First-principles data

Au2Zn3Sn2 (P63/mmc, no. 194) was studied in r²SCAN, where its states at the Fermi level equals 0.35 per eV per atom.
CaRh4B (P6/mmm) was studied in r²SCAN, where its states at the Fermi level equals 0.92 per eV per atom.
Within HSE, Ta on Sn's site next to interstitial H in rutile SnO2 (P42/mnm) is found to have a net spin moment (charge +2) of 0 μB.
Ti3SeBr7 (P3, no. 143) was studied in r2SCAN+U+rVV10, where its other spins edge below the valence band top equals 0.96 eV and its other spins edge above the conduction band bottom equals 0.42 eV.
NbV4Ga (Cmmm, no. 65) was studied in r²SCAN, where its calculated band gap equals 0.00 eV.
Within r2SCAN with HSE06 band edges, an iodine-on-arsenic substitution in zinc-blende gallium arsenide (F-43m, no. 216) is found to have a transition level above valence band (+2/+1) of 1.33 eV, a transition level below conduction band (+2/+1) of 0.02 eV, a transition level above valence band (+1/0) of 1.33 eV and a transition level below conduction band (+1/0) of 0.02 eV.
MgHfN2 (I41/amd, no. 141) was studied in r²SCAN, where its vibrational free energy (50 K) equals 68 meV/atom, its vibrational free energy (100 K) equals 67 meV/atom, its vibrational free energy (200 K) equals 59 meV/atom, its vibrational free energy (298 K) equals 44 meV/atom, its vibrational free energy (600 K) equals -38 meV/atom and its vibrational free energy (1000 K) equals -202 meV/atom.
ordered ZnSn0.5Si0.5As2 (I-4, no. 82) (at 300 K) was studied in r²SCAN, where its lattice thermal conductivity (a) equals 15 W/(m K), its lattice thermal conductivity (b) equals 15 W/(m K) and its lattice thermal conductivity (c) equals 15 W/(m K).
TiNi4Al3 (P4/mmm, no. 123) was studied in r²SCAN, where its field gradient Vzz (Ti) equals -0.83 ×10²¹ V/m², its field gradient's asymmetry (Ti) equals 0.00, its quadrupole coupling size (Ti) equals 4.94 MHz, its highest NQR line (Ti) equals 1.06 MHz, its field gradient Vzz (Ni) equals 0.97 ×10²¹ V/m² and its field gradient's asymmetry (Ni) equals 0.13.
Within LDA+U, AmO2 (Fm-3m) is found to have a largest spin moment on one atom of 5.643 μB.
Within r2SCAN+U, Tl5Np2Cl12 (P1, no. 1) is found to have an electrons per atom (filled shells, Cl 3p) of 5.4 and a band centre from the valence band top (filled shells, Cl 3p) of -2.67 eV.
Interstitial Sc in Sc3GaTe6 (Cmc21) was studied in r2SCAN+rVV10 with HSE06 band edges (remark: further charges may be stable), where its unpaired electrons (charge +3) equals 0.00, its unpaired electrons (charge +2) equals 1 and its unpaired electrons (charge +1) equals 0.00.
TiSi3O8 (P2/m, no. 10) (+1.5% biaxial strain in the (001) plane) was studied in GGA-PBEsol, where its volume equals 8.6 Å³/atom.
MgRh2As (P4/mmm, no. 123) was studied in r²SCAN, where its field gradient Vzz (As) equals -3.27 ×10²¹ V/m², its field gradient's asymmetry (As) equals 0.00, its quadrupole coupling size (As) equals 24.6 MHz and its highest NQR line (As) equals 12.3 MHz.
Within r²SCAN, Cr2Pd5Pt5 (C2/m, no. 12) is found to have a net magnetic moment of 0.00 μB/atom.
La6AsP3Se2 (C2/m, no. 12) was studied in r2SCAN+rVV10, where its mean Bader charge (La) equals 1.66 e, its mean Bader charge (As) equals -1.72 e, its mean Bader charge (P) equals -1.81 e and its mean Bader charge (Se) equals -1.40 e.
Within GGA-PBEsol, ordered Cd0.25Zn0.75O (R-3m, no. 166) (-2% biaxial strain in the (0001) plane) (remark: doubtful: the gap is so narrow that the bands may be inverted) is found to have a hole mass (harmonic mean over directions) of 0.804 m_e.
Within r2SCAN+rVV10, iron indium sulfide (FeIn2S4) (P-3m1, no. 164) (remark: without scattering by spins) is found to have a lattice thermal conductivity along a at 300 K by the Boltzmann equation in r2SCAN of 5.37 W/(m K), a lattice thermal conductivity along b at 300 K by the Boltzmann equation in r2SCAN of 5.37 W/(m K), a lattice thermal conductivity along c at 300 K by the Boltzmann equation in r2SCAN of 0.85 W/(m K), a mean lattice thermal conductivity with one isotope of each element at 300 K by the Boltzmann equation in r2SCAN of 3.89 W/(m K) and a lattice thermal conductivity in r2SCAN with dispersion forces at 300 K in the best direction of 5.4 W/(m K). In experiments on FeIn2S4 (Fd-3m), the thermal conductivity is 3.6 W/(m K) (polycrystal, 98% dense, 300 K, PPMS thermal transport option and laser flash).
Ba4Po3S (Pm-3m, no. 221) was studied in PET-MAD-S 1.6 (machine-learned potential), where its formation energy equals -1.97 eV/atom.
Within r2SCAN shifted to the HSE06 gap, Cs3PbPu2O9 (Cm, no. 8) is found to have a refractive index at long wavelengths of 2.20, an electronic permittivity of 4.85, a refractive index at 589 nm of 2.40, a birefringence at long wavelengths of 0.068, a birefringence at 589 nm of 0.120 and an onset of direct absorption at 1 per μm of 2.24 eV.
europium titanate (EuTiO3) (I4/mcm, no. 140) was studied in r²SCAN, where its calculated band gap equals 0.00 eV.
ordered Ba1.5Sr1.5BiN (P63/mmc, no. 194) was studied in r2SCAN+rVV10 and r2SCAN, where its electron Frohlich coupling equals 1.12, its electron polaron binding equals 30 meV, its electron polaron mass equals 0.53 m_e, its hole Frohlich coupling equals 0.905, its hole polaron binding equals 24 meV and its hole polaron mass equals 0.30 m_e.
CaMnGe2O7 (C2, no. 5) was studied in r2SCAN with spin–orbit coupling, where its spin magnetisation equals 0.27 T.
PuAgCd (P-6m2) was studied in r²SCAN, where its formation energy equals -0.22 eV/atom.
Within r²SCAN, CaPd2Al9 (I41/amd, no. 141) is found to have a shear modulus of 31.2 GPa, a Young's modulus of 84.4 GPa, a Poisson ratio of 0.35, a density of 4.02 g/cm³, a hydrostatic bulk modulus of 96.2 GPa and a universal anisotropy index of 0.45.
Ca3MgRh8 (R3m, no. 160) was studied in r²SCAN, where its interband ε2 (0.5 eV) equals 69, its interband ε2 (0.75 eV) equals 51, its interband ε2 (1 eV) equals 55, its interband ε2 (1.25 eV) equals 63, its interband ε2 (1.5 eV) equals 44 and its interband ε2 (2 eV) equals 17.
Within SevenNet-l3i5 (machine-learned potential), Cr3Nb7 (C2/m, no. 12) (remark: doubtful: it relaxed to a cell whose proportions differ from the given one's by over 8%) is found to have a formation energy of 0.21 eV/atom.
potassium diuranate (K2U2O7) (P21/c, no. 14) was studied in r2SCAN with spin–orbit coupling, where its undoped conductivity over relaxation time (900 K) equals 0.00055 ×10¹⁸ per Ω m s.
CsCoInF6 (Imma, no. 74) was studied in r2SCAN+U, where its mean electron effective mass equals 0.61 m_e.
Within HSE06 with spin–orbit coupling, negative charge carriers (e⁻) in magnesium scandium selenide spinel is found to have a Seebeck coefficient at 600 K (doping 1e+18 per cm³) of -490 μV/K, a Seebeck coefficient at 600 K (doping 1e+19 per cm³) of -296 μV/K, a Seebeck coefficient at 600 K (doping 1e+20 per cm³) of -135 μV/K and a Seebeck coefficient at 600 K (doping 1e+21 per cm³) of -79 μV/K.
Bi2NiPtO6 (R3, no. 146) was studied in r2SCAN+U and HSE06 (remark: signs depend on the cell's orientation), where its piezoelectric stress coefficient (e11) equals -0.19 C/m², its piezoelectric stress coefficient (e14) equals 0.21 C/m², its piezoelectric stress coefficient (e15) equals 1.09 C/m², its piezoelectric stress coefficient (e22) equals 1.25 C/m², its piezoelectric stress coefficient (e31) equals 1.46 C/m² and its piezoelectric stress coefficient (e33) equals 2.53 C/m².
Within r²SCAN, CaYCu2Ge2 (P-3m1) (remark: doubtful: it relaxed to a cell whose proportions differ from the given one's by over 8%) is found to have a lowest optical phonon at the zone centre (negative if imaginary) of 77.06 cm⁻¹.